DFT results

Ti6GaC(11-20) slab (R-3), thickness t = 11.6 Å by vdW-DF2 => electronic density of states near the Fermi level (within about 0.2 eV) 1.295 states/eV per atom
Sr2HgAs2 (Cmc2_1) by r2SCAN + SOC => depth of the split-off band below the valence-band maximum 0.23 eV, spin-splitting energy ΔE (VB) 0.00 meV, valence-band spin-splitting coefficient α 0.32 eV Å, spin-orbit-induced spin splitting in the conduction band 0.00 meV, k-linear conduction-band spin-splitting coefficient 0.31 eV Å
Pd7SnAs2Te2 (I4/mmm) by DFT (r2SCAN) => electron occupation of the 4s subshell per arsenic atom 1.7, occupied As 4s band center relative to the Fermi level -11.63 eV, electron occupation of the 4p subshell per arsenic atom 3.4, occupied As 4p band center relative to the Fermi level -3.87 eV, electron occupation of the 5s subshell per tellurium atom 1.8, occupied Te 5s band center relative to the Fermi level -11.64 eV
3R-molybdenum(IV) sulfide (R3m), Cl_S center, on the 3a site, fractional coordinates 0, 0, 0.42 by r2SCAN+rVV10 with HSE06 band edges => (+/0) level relative to the valence band maximum 0.96 eV, donor ionization energy (+/0) 0.46 eV
C4H8O8V (Aea2) by r2SCAN+U+rVV10 => density-of-states mass of conduction electrons 18 m_e, N_C (300 K) 1.9e+21 per cm³, ΔE to next CB (same spin) 0.00 eV, spin splitting between the conduction band edges 0.71 eV, hole DOS effective mass 14 m_e, effective valence band density of states (300 K) 1.3e+21 per cm³
WSeTe (C2/m), -1% biaxial strain in the (100) plane by optPBE-vdW => V/N 24.9 Å^3/atom
Sr2LaSbO6 (R-3) by r2SCAN + SOC => spin-splitting energy ΔE (VB) 0.00 meV, valence-band spin-splitting coefficient α 0.00 eV Å, spin-orbit-induced spin splitting in the conduction band 0.00 meV, k-linear conduction-band spin-splitting coefficient 0.00 eV Å
Na3Ca2TaO6 (Fddd), positive charge carriers (holes) by HSE06 + SOC => thermoelectric power at 900 K and a carrier density of 1e+18 cm⁻³ 868 uV/K, thermoelectric power at 900 K and a carrier density of 1e+19 cm⁻³ 670 uV/K, thermoelectric power at 900 K and a carrier density of 1e+20 cm⁻³ 472 uV/K, thermoelectric power at 900 K and a carrier density of 1e+21 cm⁻³ 274 uV/K
ErIrP (I4_1md) by the RPA on formation and cohesion (on r2SCAN's orbitals) => random-phase-approximation (RPA) formation energy -1.22 eV atom⁻¹
Mg3HfAu4 (P4/mmm) by DFT (r2SCAN) => shear modulus G 36.3 GPa, Young's modulus 97.1 GPa, Poisson ratio 0.34, density 12 g/cm^3, K 101 GPa, elastic anisotropy (universal index) 2.0
La2Zn17 (R-3m) by DFT (r2SCAN) => average QTAIM atomic volume of La 22.2 Å^3, average QTAIM atomic volume of Zn 15.6 Å^3
W2IrRh3Al2 (Fmm2) by hybrid DFT (HSE06) => electronic density of states near the Fermi level (within about 0.4 eV) 0.219 states/eV per atom
MgZn5Te6 (P3m1), +1.6% biaxial strain in the (10-10) plane by DFT (r2SCAN) => min. optical phonon freq. at Γ (imag. as negative) 24.06 cm⁻¹, ⟨ε_∞⟩ 7.285, static refractive index n(0) averaged over directions 2.699
LiCa2PuS4 (P2/m) by DFT (r2SCAN) => saturation magnetization 0.32 T
ZnGa2O4 (001) with a Ni (111) overlayer by r2SCAN+rVV10 with HSE06 band edges => electron Schottky barrier 1.17 eV
Ca2SnO4 (010) (Pbam)/CeO2 (111) (Fm-3m) by r2SCAN+rVV10 with HSE06 band edges => valence band step from the substrate to the film 0.203 eV, conduction band step from the substrate to the film 1.20 eV
Mn2PdZn9 (C2/m) by DFT (r2SCAN) => principal EFG component V_zz at the Mn site -1.37 ×10²¹ V/m², EFG asymmetry parameter η at the Mn site 0.74, absolute value of the nuclear quadrupole coupling constant of manganese 10.9 MHz, highest-frequency Mn NQR line 3.02 MHz, principal EFG component V_zz at the Pd site 3.90 ×10²¹ V/m², EFG asymmetry parameter η at the Pd site 0.85
C18H16N14O2Zn (P-1) by r2SCAN+rVV10 => electron mass 18° off the [011] direction 1.1 m_e, conduction-band effective mass at 2° from the a axis 5.8 m_e, electron mass 18° off the [01−1] direction 43 m_e
YAg3Te3 (R-3) by r2SCAN+rVV10 => lattice vibrational free energy at 50 K 15 meV atom⁻¹, lattice vibrational free energy at 100 K 6 meV atom⁻¹, lattice vibrational free energy at 200 K -27 meV atom⁻¹, lattice vibrational free energy at 298 K -72 meV atom⁻¹, lattice vibrational free energy at 600 K -255 meV atom⁻¹, lattice vibrational free energy at 1000 K -557 meV atom⁻¹
Rb3KZn2Pb2 (Pm) by DFT (r2SCAN) => V/N 39.6 Å^3/atom
TlMn3Br8 (R-3m) by hybrid DFT (HSE06) => computed VBM–CBM gap 0.00 eV
LaNi8P2 (C2/m) by DFT (r2SCAN) => real dielectric function ε_1(633 nm) -5.4, dielectric loss factor ε″ at 633 nm wavelength 20
ScTi4Rh5(110) slab (P4/mmm), thickness t = 8.4 Å by DFT (LDA) => E_vac − E_F 3.91 eV
GaAsO3 (Cm) by DFT (r2SCAN) (remark: signs depend on the cell's orientation) => electro-optical coefficient r42 0.66 pm/V, electro-optical coefficient r31 -0.66 pm/V, electro-optical coefficient r51 0.15 pm/V, electro-optical coefficient r13 0.08 pm/V
AgH3C5O3S (P-1) by DFT (r2SCAN) => computed minimum direct energy gap 2.96 eV
Ti4Ga3Si5 (Cm) by DFT (r2SCAN) => min. optical phonon freq. at Γ (imag. as negative) 119.4 cm⁻¹
ZnBeS2 (I-42d), temperature: 300, mass of: Be, mass: 65.4 by Boltzmann equation in r2SCAN, with Be's mass set to 65.4 => share of κ_lat due to interband phonon tunnelling at 300 K (r2SCAN, Boltzmann equation, mass substitution on one element) 1.00 %, Γ_4ph/Γ_total of heat-carrying phonons at 300 K (r2SCAN, BTE, mass of one element changed) 10.0 %, mean free path above which phonons carry half of the heat at 300 K (Boltzmann transport equation, r²SCAN, altered mass for one element) 266.3 nm, lattice thermal conductivity along the a axis at 300 K from the Boltzmann transport equation in r2SCAN with the atomic mass of one element changed 29.81 W/(m·K), b-axis lattice thermal conductivity at 300 K (BTE, r2SCAN) with the atomic mass of one element changed 29.81 W/(m·K), κ_ph ∥ c (300 K, phonon BTE, DFT-r2SCAN, modified mass for one element) 28.70 W/(m·K)
Zr4GeAs (P4/mcc) by DFT (r2SCAN) => absorption cross section per unit volume of a small sphere in water from 400 to 700 nm 14 μm²/μm³, absorption cross section per unit volume of a small sphere in water from 700 to 1350 nm 4.5 μm²/μm³
MgZr3N (Pmmm), at p = 12 GPa by hybrid DFT (HSE06) => min. optical phonon freq. at Γ (imag. as negative) 151.8 cm⁻¹
beta-LiAl (Fd-3m) by DFT (r2SCAN) => heat of formation -0.20 eV atom⁻¹; vs experimental value: formation enthalpy -48.6 kJ/mol (experimental value quoted from Barin's thermochemical tables)
dititanium nitride (R-3m) by DFT (r2SCAN) => absolute value of the nuclear quadrupole coupling constant of nitrogen 0.275 MHz, highest-frequency N NQR line 0.206 MHz
MgRh2Al (Fm-3m), V_Mg^0 center, 32 atoms per supercell by DFT (r2SCAN) => average displacement of first-nearest-neighbor atoms away from the defect site -0.068 Å, maximum change in position of a host atom 0.068 Å